With r2SCAN+rVV10, we obtain for SrGa2Al2 in I4/mmm a cell volume per atom of 21 Å³/atom.
With PBE, we obtain for cubic La3 Sb1 in No. 221 a cell volume per atom of 31 Å³/atom.
Calculations on monoclinic Ni1 Sc1 Si2 Y1 in No. 12 with r²SCAN yield a cell volume per atom of 18 Å³/atom.
With revTPSS, we obtain for rhombohedral Ge1 Si1 in No. 166 a cell volume per atom of 22 Å³/atom.
Calculations on rhombohedral F6 H3 N1 in No. 148 with r2SCAN+D3 yield a cell volume per atom of 11 Å³/atom.
When SrMoO4 (I41/a) is measured, the volume is 14.55 Å³/atom (diffraction). With PET-OMAD-S (machine-learned potential), we obtain for scheelite-type SrMoO$_{4}$ a cell volume per atom of 14 Å³/atom.
With r²SCAN, we obtain for orthorhombic Bi1 Mg1 Rh1 in No. 62 a cell volume per atom of 20 Å³/atom.
With PBE, we obtain for monoclinic Cs3 F6 Mo1 in No. 14 a cell volume per atom of 23 Å³/atom.
Experimentally, unstrained InP (F-43m) has a volume of 25.41 Å³/atom (diffraction). Calculations on zinc-blende InP in F-43m (-1% biaxial strain in the (001) plane) with PBEsol yield a cell volume per atom of 25 Å³/atom.
With PBE, we obtain for NaSr3TaAs4 in R3m a cell volume per atom of 30 Å³/atom.
In experiments on Fe1 K3 O2 (P41212), the volume is 21.39 Å³/atom (diffraction). With r²SCAN, we obtain for tetragonal Fe1 K3 O2 in No. 136 a cell volume per atom of 22 Å³/atom.
Calculations on monoclinic Br1 Cl4 P1 in No. 8 with r2SCAN+D4 yield a cell volume per atom of 30 Å³/atom.